## Ta4Nb3W (P4/mmm)
r2SCAN results
density of states at the Fermi level with spin-orbit coupling: 1.22 per eV per atom
atomisation energy per atom including spin-orbit effects: 7.11 eV/atom

## Fe6InGaB (P-6), no spin
r2SCAN+rVV10 results
electronic DOS in a window of about ±0.2 eV centered on the Fermi energy: 1.776 states/eV per atom
energy difference E − E(FM start): 940.4 meV per Fe atom

## AlInP2(100) [zincblende (110)] on top of InGaAs2(100) [zincblende (110)], coincidence cell 2
r2SCAN+rVV10 with dielectric-dependent hybrid r2SCAN band edges results
remark: not checked against measurements
band offset VBM(AlInP2) − VBM(InGaAs2): -0.91 eV
band offset CBM(AlInP2) − CBM(InGaAs2): 0.88 eV

## CoBO3 (P-1)
r2SCAN+U results
second-order elastic constant C11: 132 GPa
second-order elastic constant C12: 68.6 GPa
second-order elastic constant C13: 63.7 GPa
second-order elastic constant C22: 152 GPa
second-order elastic constant C23: 44.1 GPa
second-order elastic constant C33: 156 GPa

## Sr2CuPtO6 (R-3)
r2SCAN results
density of states at the Fermi level with spin-orbit coupling: 0.58 per eV per atom

## Rb3Nd(BO3)2 (P-3m1)
r2SCAN shifted to the HSE06 gap results
refractive index in the long-wavelength limit: 1.65
ion-clamped dielectric constant: 2.73
n(589 nm): 1.67
birefringence in the long-wavelength limit: 0.042
birefringence at 589 nm: 0.045
Abbe's number: 53

## Rb2NaNbSe4 (Fddd)
r2SCAN+rVV10 results
energy separation between the two highest valence bands: 0.00 eV

## Ce2Ta2O7Cl2 (C2/m)
r2SCAN+U results
modulus of rigidity (G): 60.5 GPa
Young's modulus (Y): 158 GPa
Poisson's ratio ν: 0.30
mass density: 7.05 g cm⁻³
inverse volume compressibility: 128 GPa
universal anisotropy index A^U: 0.91

## MoNi6Au (P4/mmm)
r2SCAN results
average partial charge on molybdenum by Bader partitioning: 0.82 e
average partial charge on nickel by Bader partitioning: -0.04 e
average partial charge on gold by Bader partitioning: -0.56 e

## Y5Fe2S2 (Cmcm)
r2SCAN results
enthalpy of formation: -0.86 eV/atom

## TaGe2 (P6222), at 10 GPa
PBEsol results
lowest zone-centre optic mode frequency (negative when imaginary): 81.59 cm-1

## Rh6ZnIn5 (Cmmm)
r2SCAN results
mean atomic volume: 15.9 A^3/atom

## NiSe2 (R-3m)
rVV10 results
mean atomic volume: 20.8 A^3/atom
lab value: NiSe2 (Pa-3): volume = 17.65 Å³/atom (diffraction)

## SrYAgF6 (P-31c)
r2SCAN results
enthalpy of formation: -3.55 eV/atom

## Ag4Au8In (Pmm2)
r2SCAN results
volume-normalised absorption cross-section of a small spherical particle in water over 400–700 nm: 31 μm²/μm³
volume-normalised absorption cross-section of a small spherical particle in water over 700–1350 nm: 1.7 μm²/μm³

## Li5Co3O8 (P1)
r2SCAN+U results
E_above_hull: 7 meV per atom
mass density: 4.44 g cm⁻³

## Zr2CrB6 (P6/mmm)
r2SCAN+SOC results
orbital contribution to the Zr magnetic moment with spins oriented along the c axis: -0.002 μ_B

## LaCu2Au (P4/mmm)
PBEsol results
bulk elastic modulus: 79 GPa

## FeGe2 (Fm-3m)
r2SCAN results
ħω_p (intraband, unscreened): 3.55 eV
energy of the lowest plasmon mode: 17.95 eV
solar absorptance at zero transmittance: 40 %
fraction of daylight transmitted by a 10-nm-thick film: 19 %
average interband ε₂ between 800 and 2500 nm: 46

## Ta2Cu (I4/mcm)
r2SCAN results
CIELAB lightness L*: 81
CIELAB a*: 2
b* value: 6
metric chroma C*_ab: 7

## CaTaNbO6 (P-31c)
r2SCAN results
average partial charge on calcium by Bader partitioning: 1.68 e
average partial charge on tantalum by Bader partitioning: 3.00 e
average partial charge on niobium by Bader partitioning: 2.87 e
average partial charge on oxygen by Bader partitioning: -1.26 e

## MgTiRhPt (F-43m)
r2SCAN results
ħω_p (intraband, unscreened): 4.67 eV
energy of the lowest plasmon mode: 15.38 eV
solar absorptance at zero transmittance: 45 %
fraction of daylight transmitted by a 10-nm-thick film: 27 %
average interband ε₂ between 800 and 2500 nm: 30

## PbS2 (1 1 0) surface (Pa-3), 9.7 Å film
HSE12 results
remark: doubtful: it includes the strain energy of another functional's geometry
γ_surf: 0.23 J/m²

## InGaZnO4 (P2/m), magnesium–vacancy complex (Mg_Zn–V_In), an ordered alloy
HSE06 results
remark: Mg_Zn–v_In(-3) can rearrange into a lower defect; Mg_Zn–v_In can rearrange into a lower defect
association energy (isolated defects minus complex) for Mg_Zn^0 + V_In^-3 -> (Mg_Zn-V_In)^-3: -0.04 eV

## AuSe6Cl2 (P-1)
r2SCAN+rVV10 results
electron effective mass: 2.30 m_0

## ZrGaAl2 (Fmmm)
r2SCAN results
lattice parameter a: 5.529 angstrom
length of lattice vector b: 5.534 angstrom
length of lattice vector c: 9.129 angstrom
mass density: 5.111 g cm⁻³
average nearest-neighbor distance: 2.764 angstrom
average distance from Zr to its 12 nearest neighbors: 2.925 angstrom

## V4GaSnN2 (P-6m2), Sn-119 Moessbauer spectrometry
r2SCAN results
Sn IS vs. CaSnO3 or SnO2: 1.95 mm/s
tin quadrupole splitting Δ: 2.28 mm/s
V_zz(Sn): -27.5 ×10²¹ V/m²
η of the EFG at Sn: 0.00

## C6H12Cl2GeSe2 (Cmc2_1)
r2SCAN+rVV10 results
V_zz(Ge): -6.77 ×10²¹ V/m²
η of the EFG at Ge: 0.69
modulus of the germanium nuclear quadrupole coupling e²Qq/h: 32.1 MHz
highest NQR transition frequency for Ge: 5.13 MHz
V_zz(Se): -44.4 ×10²¹ V/m²
η of the EFG at Se: 0.63

## BaYFe4O7 (C2)
HSE06 results
calculated VBM–CBM gap: 2.05 eV

## MnPd4Pt (P2/m)
r2SCAN results
second-order elastic constant C44: 55.8 GPa
second-order elastic constant C55: 50.2 GPa
second-order elastic constant C66: 68.6 GPa
second-order elastic constant C15: -22.2 GPa
second-order elastic constant C25: 20.5 GPa
second-order elastic constant C35: -5.1 GPa

## NaTmGeO4 (0 1 0) surface (Pnma)
r2SCAN results
γ_surf: 0.99 J/m²

## ordered Hg0.5Cd1.5AsBr (P2/m)
r2SCAN+rVV10, averaged at 300 K results
mean hole effective mass m_h*: 0.43 m_0